r²SCAN predicts that LaIrGe3 (space group I4mm) has a λ of 0.33, a relative contribution of the three lowest phonon branches to λ of 25 %, a superconducting Tc of 0.00 K, an anisotropic Tc of 0.00 K, a phonon-enhanced Sommerfeld coefficient of 4.4 mJ/(K² mol of formula units) and a D(EF) including both spins of 0.28 per eV per atom. In the lab, it shows a Sommerfeld coefficient of 4 mJ/(mol K²) (below 8 K, from the heat capacity, on a polycrystal).
r2SCAN, harmonic, at constant volume predicts that TiP-type HfAs (space group P6₃/mmc) has a Cv (r2SCAN, harmonic, T = 298 K) of 47.2 J/(mol K).
r²SCAN predicts that Ni5Pt7 (space group C2) has a hull distance of 48 meV/atom, an E_coh of 5.33 eV/atom, an electronic density of states at the Fermi level N(EF) of 1.06 per eV per atom, a bare Sommerfeld coefficient of 29.9 mJ/(mol K²), a mass density of 16.85 g/cm^3 and a ΔEf with SOC of -0.073 eV/atom.
PBEsol+DMFT predicts that Cr1 Hf6 Sn2 (space group P-62m) (biaxially strained by +2.4% in the (10-10) plane) has a γel of 19.926 mJ/(mol K²).
r²SCAN predicts that Cu9Al4 with Ag on 7 of 36 Cu sites has a volume change on formation from the elements of -3.15 %, a formation enthalpy of -0.174 eV/atom and a decomposition energy (compound minus competing phases) of 0.027 eV/atom.
r²SCAN gives Nb1 O8 Sc1 Si2 (space group I-4m2) a Cv (T = 50 K) of 12 J/(mol K), a Cv (T = 100 K) of 60 J/(mol K), a Cv (T = 200 K) of 145 J/(mol K), a Cv (T = 298 K) of 197 J/(mol K), a Cv (T = 600 K) of 262 J/(mol K) and a Cv (T = 1000 K) of 284 J/(mol K).
r2SCAN+rVV10 gives Ce3 Mg1 Rb3 Se8 (space group R-3m) a hull distance of 66 meV/atom, an E_coh of 4.35 eV/atom, an electronic density of states at the Fermi level N(EF) of 0.94 per eV per atom, a bare Sommerfeld coefficient of 33.1 mJ/(mol K²) and a mass density of 4.53 g/cm^3.
r²SCAN gives As4 Ni1 Pd3 Ti2 Zr1 (space group Pm) a hull distance of 31 meV/atom, an E_coh of 4.74 eV/atom, an electronic density of states at the Fermi level N(EF) of 0.17 per eV per atom, a bare Sommerfeld coefficient of 4.5 mJ/(mol K²) and a mass density of 7.87 g/cm^3.
PBEsol+DMFT predicts that Mn5 Mo1 (space group C2/m) has a γel of 109.50 mJ/(mol K²).
PBEsol+DMFT predicts that Cu3Ni (space group Pm-3m) (on the lattice of Cu3Al) has a γel of 7.308 mJ/(mol K²).
r²SCAN predicts that pure Cu₉Ga₄ has a volume change on formation from the elements of -9.95 %, a formation enthalpy of -147.5 kJ/mol, a decomposition energy (compound minus competing phases) of -102.2 kJ/mol, an E of 185.100 GPa, a bulk modulus (K) of 142.6 GPa and a rigidity modulus of 72.1 GPa.
r²SCAN gives Cu2 Mg1 Sc1 (space group P6₃/mmc) a hull distance of 26 meV/atom, an E_coh of 3.56 eV/atom, an electronic density of states at the Fermi level N(EF) of 0.68 per eV per atom, a bare Sommerfeld coefficient of 6.40 mJ/(mol K²) and a mass density of 4.93 g/cm^3.
GGA-PBEsol predicts that HfSnSe (space group P4/nmm) has a lowest ω_opt(Γ) (< 0 if imaginary) of 74.45 cm^-1, a direction-averaged CLTE at 300 K of 10.95 ppm/°C, an in-plane (⊥ c) coefficient of linear thermal expansion at 300 K of 12.88 ppm/°C, a c-axis coefficient of thermal expansion (CTE) at 300 K of 7.098 ppm/°C, a Grüneisen parameter at 300 K of 1.863 and a heat capacity at constant pressure (300 K) of 73.89 J/(mol K).
PBEsol+DMFT gives Ga1 Hg1 V1 Zn1 (space group Pmmm) a γel of 13.852 mJ/(mol K²).
PBEsol+DMFT gives MoW3N4 (space group Amm2) a γel of 10.240 mJ/(mol K²).
r²SCAN gives monoclinic Sr₂CdWO₆ a Cv (T = 50 K) of 47 J/(mol K), a Cv (T = 100 K) of 105 J/(mol K), a Cv (T = 200 K) of 170 J/(mol K), a Cv (T = 298 K) of 203 J/(mol K), a Cv (T = 600 K) of 235 J/(mol K) and a Cv (T = 1000 K) of 244 J/(mol K).